In the lab, LuH2 (Fm-3m) shows a resistivity of 9.3 μΩ cm (cubic fluorite, 295 K, four-probe resistivity). DFT (r2SCAN) gives cubic LuH$_{2}$ a resistivity ρ at 300 K of 14.0 uOhm cm.
DFT (r2SCAN) gives Li$_{3}$VO$_{4}$ (P6$_{3}$mc) a crystallographic density D$_{x}$ of 2.70 g/cm^3, an energy above the lowest-energy combination of other phases of -149 meV/atom and a cohesive energy (E$_{coh}$) of 5.15 eV atom⁻¹.
LAK predicts that PdNiSi$_{4}$ (R$\bar{3}$m) has an electronic density of states near the Fermi level (within about 0.2 eV) of 0.309 states/eV per atom.
Experiment gives ScN (Fm-3m) a bulk modulus of 221 GPa (powder, synchrotron XRD in a diamond anvil cell to 53.9 GPa). DFT (PBEsol) predicts that B1 ScN has a compression modulus of 214 GPa.
DFT (r2SCAN) predicts that PtSbS (P2$_{1}$3) has a width of the photon-energy interval showing hyperbolic behaviour of 0.00 eV, a chroma √(a*² + b*²) of 5, a CIE L* of 69, a CIELAB red–green component of -5, a CIELAB yellow-blue coordinate b* of -2 and a lowest principal plasma energy of 2.64 eV.
PET-OMat, quasi-harmonic to first order, on a structure that the potential relaxed and DFT didn't gives Lu$_{2}$Ni$_{3}$B$_{6}$ (Cmmm) a direction-averaged linear CTE at room temperature (MLIP) of 7.5 ×10⁻⁶ K⁻¹, a mean linear thermal expansion coefficient from 300 to 1000 K predicted by a machine-learning potential of 9.0 ×10⁻⁶ K⁻¹, an average Grüneisen parameter at room temperature from a machine-learning potential of 1.43, a (∂P/∂T)_V at room temperature from a machine-learned interatomic potential of 4.28 MPa/K, a linear thermal expansion coefficient along the a axis at room temperature from a machine-learning potential of 4.6 ×10⁻⁶ K⁻¹ and a b-axis CTE at room temperature (ML potential) of 3.8 ×10⁻⁶ K⁻¹.
When Tl3PS4 (Pnma) is measured, the band gap is 2.2 eV (from P K emission and absorption edges, error 0.3 eV, X-ray emission and absorption). hybrid DFT (HSE06) gives Tl$_{3}$PS$_{4}$ (I$\bar{4}$3m) a calculated direct gap E$_{g}$^dir of 2.57 eV.
DFT (PBEsol) gives PtAl4 (I4/mmm) a crystallographic density D$_{x}$ of 6.500 g/cm^3, an average nearest-neighbor distance ⟨d$_{NN}$⟩ of 2.733 Å, a unit-cell parameter a of 2.839 Å, a c-axis length of 19.20 Å and a mean distance between the platinum site and the 12 closest atoms of 2.721 Å.